Computed values

- La8CoRhIr2 in P2/m: r²SCAN distance to the convex hull 46 meV per atom, cohesive energy 5.13 eV/atom, Fermi-level density of states 0.72 per eV per atom, unrenormalised electronic heat capacity coefficient 20.4 mJ/(mol K²), mass density 6.98 g/cm^3, formation energy with SOC -0.464 eV/atom
- Ti5ZnAl4 in P4/mmm: r²SCAN distance to the convex hull 0.0 meV per atom, cohesive energy 4.34 eV/atom, Fermi-level density of states 0.61 per eV per atom, unrenormalised electronic heat capacity coefficient 14.5 mJ/(mol K²), mass density 4.29 g/cm^3
- Y2Ru6Al3B in P-6m2: PBEsol+DMFT electronic specific heat coefficient 44.32 mJ/(mol K²)
- MgFeSn2O6 in P1: r2SCAN+U 50 K vibrational entropy 8 J/(mol K), 100 K vibrational entropy 37 J/(mol K), 200 K vibrational entropy 111 J/(mol K), 298 K vibrational entropy 179 J/(mol K), 600 K vibrational entropy 329 J/(mol K), 1000 K vibrational entropy 451 J/(mol K)
- Zr5Rh in C2/m: r²SCAN distance to the convex hull 37 meV per atom, cohesive energy 5.91 eV/atom, Fermi-level density of states 1.12 per eV per atom, unrenormalised electronic heat capacity coefficient 15.84 mJ/(mol K²), mass density 7.29 g/cm^3
- S73As27 glass: r2SCAN+rVV10 (remark: a learned potential made the glass) vibrational entropy (300 K) 4.04 k_B per atom, zero-point energy per atom 39.3 meV per atom
- BaFeF4 in Cmc2_1: r2SCAN+U 50 K vibrational entropy 19.2 J/(mol K), 100 K vibrational entropy 57.6 J/(mol K), 200 K vibrational entropy 127.8 J/(mol K), 298 K vibrational entropy 178.8 J/(mol K), 600 K vibrational entropy 277.2 J/(mol K), 1000 K vibrational entropy 352.2 J/(mol K)
- Zr4PdCu3 in Cm: r²SCAN distance to the convex hull 30 meV per atom, cohesive energy 5.09 eV/atom, Fermi-level density of states 0.71 per eV per atom, unrenormalised electronic heat capacity coefficient 13.36 mJ/(mol K²), mass density 7.72 g/cm^3
- olivine lithium magnesium phosphate (LiMgPO4): r²SCAN Cv(50 K) 7.7 J/(mol K), Cv(100 K) 37.1 J/(mol K), Cv(200 K) 86.8 J/(mol K), Cv(298 K) 114.8 J/(mol K), Cv(600 K) 151.9 J/(mol K), Cv(1000 K) 165.2 J/(mol K)
- NaLaNiCuAs2 in P-6m2, +0.8% biaxial strain in the (0001) plane: PBEsol+DMFT electronic specific heat coefficient 6.522 mJ/(mol K²)
- VMo in Fd-3m: r²SCAN frequency of the lowest Γ-point optical mode (negative values denote imaginary frequencies) 235.1 cm-1, average linear CTE at 300 K 6.151 ppm/K, mean Gruneisen parameter ⟨γ⟩ (300 K) 1.617, isobaric heat capacity at 300 K 46.94 J/(mol K), standard entropy at 298.15 K 52.84 J/(mol K)
- Cu5Au5Al2 in C2/m: r²SCAN distance to the convex hull 11 meV per atom, cohesive energy 3.82 eV/atom, Fermi-level density of states 0.30 per eV per atom, unrenormalised electronic heat capacity coefficient 8.6 mJ/(mol K²), mass density 12.92 g/cm^3, formation energy with SOC -0.192 eV/atom
- stoichiometric CoZn13: r²SCAN relative formation volume -2.44 %, ΔHf -65.9 kJ/mol, energy relative to competing phases -22.1 kJ/mol
- chalcopyrite lithium gallium telluride (LiGaTe2): first-order quasi-harmonic phonons in HSE06 (with r2SCAN's k-mesh correction) αL (directional avg., 300 K, HSE06) 12.2 ppm/K, average Grüneisen parameter at 300 K (HSE06) 0.82, HSE06 thermal pressure coefficient at 300 K 1.05 MPa/K, KR (300 K, HSE06) 28.1 GPa, HSE06 isobaric heat capacity at 300 K 94.0 J/(mol K), vibrationally corrected HSE06 volume V at T = 300 K 30.47 Å³/atom [experiment: linear thermal expansion coefficient 9.8 10⁻⁶/K (chalcopyrite, 303 to 563 K, variable-temperature powder XRD)]
- eta-manganese(II) nitride (Mn3N2): r²SCAN constant-pressure heat capacity at 300 K 104.0 J/(mol K), heat capacity per unit mass at 300 K 0.540 J g⁻¹ K⁻¹, electronic specific heat Cel 1.0 J/(mol K) [experiment: heat capacity 28.87 cal/(mol K) (η, 298 K, calorimetry)]
- LaNiGa in P-6m2: PBEsol+DMFT electronic specific heat coefficient 6.060 mJ/(mol K²)